First-principles data

According to PBE, tetragonal ordered WGe0.5Si1.5 (space group P4mm, no. 99) has a formation energy per atom of -0.22 eV atom⁻¹.
According to r2SCAN+D3(BJ)-ATM+SOC, hexagonal YMgGe (space group P63/mmc, no. 194) has a formation energy per atom of -0.62 eV atom⁻¹.
According to r2SCAN+rVV10, orthorhombic LaZrOS2 (space group Pnma, no. 62) has a mass density of 5.38 g/cm3, a decomposition energy ΔE_d (compound minus competing phases) of 109 meV per atom, a cohesive energy of 6.52 eV atom⁻¹ and a D(E_F) of 0.33 per eV per atom.
According to r2SCAN, Ti2ReGe2 (space group P4/mbm) (no spin) has a mass density of 9.32 g/cm3, a cohesive energy of 5.42 eV atom⁻¹ and a D(E_F) of 0.546 per eV per atom.
At the r2SCAN+D4 level, orthorhombic gallium tribromide (space group I222, no. 23) shows a mass density of 3.92 g/cm3 and a decomposition energy ΔE_d (compound minus competing phases) of 15 meV per atom. Experimentally, GaBr3 (orthorhombic) has a density of 3.69 g/cm³ (298 K).
At the PBEsol level, AlB2-type YB2 (space group P6/mmm) shows a phonon resistivity ρ_ph perpendicular to c at T = 300 K of 12.16 μΩ cm, a c-axis ρ_e-ph at 300 K of 14.89 μΩ cm, an e-ph coupling constant of 0.380 and an electron MFP at 300 K of 10.04 nm. Experiment gives YB2 (P6/mmm) a resistivity of 39 μΩ cm (single crystal, in the basal plane, 293 K) and a resistivity of 39 μΩ cm (300 K).
At the PET-OMAD-S (machine-learned potential) level, zincblende gallium antimonide (space group F-43m, no. 216) shows a V/N of 28.5 Å³/atom.
At the PBE level, tetragonal Cs2Na2TeS (space group P4mm, no. 99) ((1+1) SL) shows a maximum zone-centre vibrational frequency of the computational cell of 185.8 cm-1, a hole eff. mass (directional harmonic avg.) of 1.099 m0, an arithmetic mean of the Voigt and Reuss shear moduli of 8.88 GPa, an E_VRH of 22.65 GPa, a Poisson's ratio (Voigt–Reuss–Hill average) of 0.276 and a longitudinal wave speed c_L in a polycrystal of 2.818 km s⁻¹.
At the PBEsol level, rhombohedral TlBa2PbO6 (space group R-3, no. 148) shows a net magnetization of 0.00 μB per atom.
At the r2SCAN level, Tl2LuF5 (space group Cmcm) shows a mass density of 7.78 g/cm3, a decomposition energy ΔE_d (compound minus competing phases) of 22 meV per atom and a cohesive energy of 4.74 eV atom⁻¹.
At the r2SCAN+U level, ilmenite-type NiMnO3 (space group R-3, no. 148) shows a formation energy per atom of -1.66 eV atom⁻¹.
According to r2SCAN, hexagonal Np2MgIr3 (space group P63/mmc, no. 194) has a mass density of 16.25 g/cm3, a decomposition energy ΔE_d (compound minus competing phases) of -7 meV per atom, a cohesive energy of 5.95 eV atom⁻¹ and a D(E_F) of 0.83 per eV per atom.
According to r2SCAN+U, Co2O(PO4) (space group C2/c) has a mass density of 4.39 g/cm3.
According to PBE, tetragonal Pd4AuIn6 (space group P4/mmm, no. 123) has a net magnetization of 0.00 μB per atom.
According to PBEsol, the (110) surface of δ′-dititanium nitride (7.3-Å-thick slab) has a vacuum work function of 3.36 eV.
At the PBE+D3(BJ) level, an atomically thin sheet of 4H-tin disulfide (number of layers: 4) shows an energy of cleavage of 0.33 J/m2.
At the r2SCAN level, AlB2-type scandium diboride shows a V/N of 10.1 Å³/atom. Experimentally, ScB2 (P6/mmm) has a volume of 10.08 Å³/atom (diffraction).
At the r2SCAN level, orthorhombic La2Pd3Al5 (space group Ibam, no. 72) shows a calculated band gap of 0.00 eV.
At the PBEsol+DMFT at 600 K with a fixed double counting level, Mn3B10 (space group C2/m) (double counting: fixed, kelvin: 600) shows a percentage of magnetic-ion-derived states at the poorer edge of the DMFT gap E_g, reported as 0 if E_g is zero or set by a wide band of 0.0 % and a DMFT average long-lived local moment per Mn atom of 0.3 μB.
At the r2SCAN+U level, tetragonal BaCoO2 (space group I-42d, no. 122) shows a net magnetization of 0.00 μB per atom.
According to r2SCAN+U, triclinic Li4Fe5(PO4)6 (space group P-1, no. 2) has a maximum local magnetic moment of 4.01 μB.
According to derived from perturbation theory for the dielectric response (r2SCAN), thallium indium disulfide-III has a greatest of the three principal refractive indices of 3.23 and an average Born effective charge of In of 4.05 e.
At the HSE06 level, orthorhombic BaGaSbO (space group Cmcm, no. 63) shows a calculated band gap of 0.49 eV.
At the r2SCAN level, rhombohedral Li3Zn2 (space group R-3m, no. 166) shows a V/N of 14.9 Å³/atom.
According to HSE06, trigonal MgSn2F6 (space group P3m1, no. 156) has a calculated band gap of 5.12 eV.
According to r2SCAN, sudburyite (PdSb) (space group P63/mmc) has a ρλ figure of merit for basal-plane transport of 10.28 10⁻¹⁶ Ω m² and a c-axis resistivity–mean free path product of 10.11 10⁻¹⁶ Ω m².
According to r2SCAN, monoclinic Ag2MnGaO4 (space group C2/m, no. 12) has a mass density of 6.91 g/cm3, a decomposition energy ΔE_d (compound minus competing phases) of 50 meV per atom and a cohesive energy of 4.31 eV atom⁻¹.
According to r2SCAN+rVV10, tetragonal Mn4SnTe2 (space group P4/nmm, no. 129) has a V/N of 25.7 Å³/atom.
According to PBE, tetragonal ZrVIr6 (space group P4/mmm, no. 123) has a formation energy per atom of -0.61 eV atom⁻¹.
According to vdW-DF2, cubic ZrIr3 (space group Pm-3m, no. 221) (at the lattice parameters of TiIr3) has a mean density of states in a window of roughly ±0.2 eV centred on E_F of 0.719 states/eV per atom, a mean magnitude of the group velocity on the Fermi surface of 5.130 10⁵ m/s, an arithmetic mean of the Voigt and Reuss shear moduli of 159.5 GPa, an E_VRH of 409.9 GPa, a C11 of 454.4 GPa and a C12 of 249.3 GPa.
At the MACE-MPA-0 (machine-learned potential) level, trigonal TaNbSi (space group P3m1, no. 156) shows a bulk modulus K of 150 GPa.
At the VASP (PBEsol with hybrid band edges) level, 10^16.7 cm⁻³ As-doped ZnTe from growth at 600 °C and anion share 0.2 shows a base-10 logarithm of the hole concentration per cm³ of 16.67, a log10 of the compensating charge density in cm⁻³ of 12.85, a base-10 logarithm of the equilibrium solubility in cm⁻³ of 18.60 and a chemical-potential supersaturation of -0.646 eV.